| formula | symmetry | system | theory | magnetic moment per atom [μB per atom] | measured |
|---|---|---|---|---|---|
| ordered CrSn$_{0.5}$Ge$_{0.5}$O$_4$ | C2/m | - | r2SCAN+U | 0.33 | - |
| ordered MgHf$_{0.5}$Zr$_{0.5}$CoGa | P$\bar{4}$m2 | lattice parameters set to Mg$_2$HfZrRh$_2$Ga$_2$ values | PBEsol+SOC | 0.18 | - |
| HfMn$_{26}$Co$_{27}$ | Pm$\bar{3}$m | - | r2SCAN | 1.97 | - |
| Cs$_3$CdPu$_2$S$_6$ | C2/m | - | r2SCAN+rVV10 | 0.75 | - |
| YPaRh$_2$ | Fm$\bar{3}$m | - | r2SCAN | 0.10 | - |
| MnFe$_2$Se$_4$ | C2/m | - | r2SCAN | 0.00 | - |
| Ni12In3Sn | P4/mmm | - | r2SCAN+rVV10 | 0.19 | - |
| L12 FePd$_3$ | - | - | rVV10 | 1.06 | saturation moment per atom 1.09 μB (experimental moment per formula unit) |